C on O's site next to C on O's site in beta-Ga2O3 (C2/m) was studied in PBE0 (remark: the host may rearrange around C_O(+2)), where its binding energy for C_O× + C_O•• ⇌ (C_O-C_O)•• (positive means attraction) equals 3.41 eV.
the Ni5Ga3/3C-SiC(110) interface was studied in r²SCAN with HSE06 band edges (remark: this method failed its lab check), where its barrier height Φ_Bn equals 0.65 eV and its barrier height Φ_Bp equals 1.57 eV.
Within PBEsol, CrAu4 (I4/m) is found to have a D_calc of 16.98 g cm⁻³, an average nearest-neighbor distance ⟨d_NN⟩ of 2.823 Å, a cell length a of 6.410 Å, a cell length c of 3.999 Å and a mean distance d_avg of the 12 nearest atoms from the Au site of 2.856 Å.
LaCdAg3Si2 (Amm2) was studied in SevenNet-l3i5 (machine-learned potential), where its volume equals 20 Å³ per atom.
Within r²SCAN, LaMgAu2Ga2 (P-3m1) is found to have a ħω_p (intraband, unscreened) of 4.95 eV, a minimum unscreened ħω_p over polarizations of 3.52 eV, a lowest volume plasmon energy E_p of 12.83 eV, a plasmonic quality factor −ε_1/ε_2 at 633 nm of 0.09, an α_s (opaque sample) of 42 % and a light transmittance τ_v of a 10 nm layer of 32 %.
As measured, Ba2DySbO6 (Fm-3m) has a band gap of 4.52 eV (UV-Vis reflectance). Within HSE06, double perovskite Ba2DySbO6 (remark: 4f levels left out) is found to have a calculated minimum vertical gap between the valence and conduction bands of 5.64 eV, a calculated E_g (with SOC) of 5.63 eV and a calculated SOC-corrected minimum direct gap of 5.63 eV.
Within r²SCAN+U, CaTi4O8 (P-1) is found to have a rate of change of the band gap with pressure of -34.7 meV/GPa, a calculated derivative of the band gap with respect to ln V of 2.79 eV, a calculated a_V (lowest direct gap) of 2.41 eV, a logarithmic volume derivative of the magnetic moment of 0.23 and a bulk modulus B of 80.6 GPa.
Fe9Ir3B4 (Pm) was studied in r²SCAN, where its formation energy from the elements equals -0.2 eV/atom.
B20 PdAl (+2.25% shear deformation between [110] and [001]) was studied in PBEsol, where its lowest zone-centre optic mode frequency (negative when imaginary) equals 129.8 1/cm.
A C self-interstitial in 4H-carborundum was studied in HSE06 (remark: another spin is within 0.1 eV), where its total magnetic moment in charge state 0 equals 2 μB.
PdIn6 (P4/mmm) was studied in r²SCAN, where its formation energy from the elements equals -0.2 eV/atom.
Ca4ScTe5 (I4/mmm) was studied in r²SCAN+rVV10, where its density of electronic states at ε_F equals 0.26 per eV per atom.